Simulation summary

Q: What does r2SCAN+rVV10 give for ordered Hf0.2Ti0.8Se2 [P-3m1, No. 164]?
A: The mean Bader charge (Hf) is 2.02 e, the mean Bader charge (Ti) is 1.72 e and the mean Bader charge (Se) is -0.89 e.

Q: What does DFT-r2SCAN give for MnNa5S4 [Pmmn, No. 59]?
A: The other spins edge below the valence band top is 0.94 eV and the other spins edge above the conduction band bottom is 1.92 eV.

Q: What does HSE06+D3 give for C16H11N3 [P-1] (at 2 GPa)?
A: The lattice constant a is 8.201 Å, the lattice constant b is 8.309 Å, the lattice constant c is 8.604 Å, the density is 1.568 g/cm³, the mean distance to the nearest neighbour is 1.157 Å and the shortest distance from H to its first shell of neighbours is 1.076 Å.

Task: estimate the DFT-r2SCAN result for Sc4CoRh2 [R-3m] (remark: metallic, and in good metals electrons carry most of the heat).
Answer: bulk over shear modulus 2.66, longitudinal sound speed 5.17 km/s, transverse sound speed 2.59 km/s, mean sound speed 2.90 km/s, Debye temperature 328 K and minimum lattice thermal conductivity 0.83 W/(m K)

Task: estimate the DFT-r2SCAN result for Nb6Rh2Ti [C2/m, No. 12].
Answer: mean Bader charge (Ti) 1.24 e, mean Bader charge (Nb) 0.30 e and mean Bader charge (Rh) -1.53 e

Q: What does DFT-HSE06 give for the (010) surface of La2AgF8 [C2/m] (5.6 Å film)?
A: The density of states within about 0.2 eV of the Fermi level is 0.346 states/eV per atom.

Task: estimate the HSEsol result for Ti5VC3 [P31m].
Answer: density of states within about 0.2 eV of the Fermi level 0.641 states/eV per atom

Q: What does Boltzmann equation in r2SCAN+rVV10 give for BSe3W [P3m1, No. 156] (temperature: 300)?
A: The mean lattice thermal conductivity in r2SCAN with dispersion forces at 300 K is 50.8 W/(m K), the lattice thermal conductivity in its worst direction at 300 K by the Boltzmann equation in r2SCAN is 0.82 W/(m K), the ratio of the best direction's lattice thermal conductivity to the worst's at 300 K by the Boltzmann equation in r2SCAN is 93.04, the mean width of the phonons, as a share of their frequency, at 300 K by the Boltzmann equation in r2SCAN is 0.20 % and the share of the lattice thermal conductivity that is tunnelling between modes at 300 K by the Boltzmann equation in r2SCAN is 0.12 %.

Q: What does DFT-r2SCAN give for CsF [P63/mmc, No. 194]?
A: The volume is 27 Å³ per atom.
When CsF (Fm-3m) is measured, the volume is 27.11 Å³/atom (diffraction).

Task: estimate the DFT-r2SCAN result for Er3Li3S8Sn [R-3m, No. 166].
Answer: electron density of states mass 0.35 m_e, effective density of conduction states at 300 K 5.2e+18 per cm³, distance to the next conduction band 1.65 eV, hole mass 1.0 m_e, hole density of states mass 3.3 m_e and effective density of valence states at 300 K 1.5e+20 per cm³

Q: What does DFT-r2SCAN give for CuNbPt2 [I4/mmm, No. 139]?
A: The states at the Fermi level per eV per atom of its element (Nb 4d) is 1.01, the states at the Fermi level per eV per atom of its element (Pt 5d) is 0.19 and the states at the Fermi level per eV per atom of its element (Cu 3d) is 0.071.

Task: estimate the r2SCAN+rVV10 result for a CdS(10-10) (P63mc)/NaF(100) (Fm-3m) junction.
Answer: work of separation 0.32 J/m², shortest distance across 2.40 Å and interface dipole 1.82 eV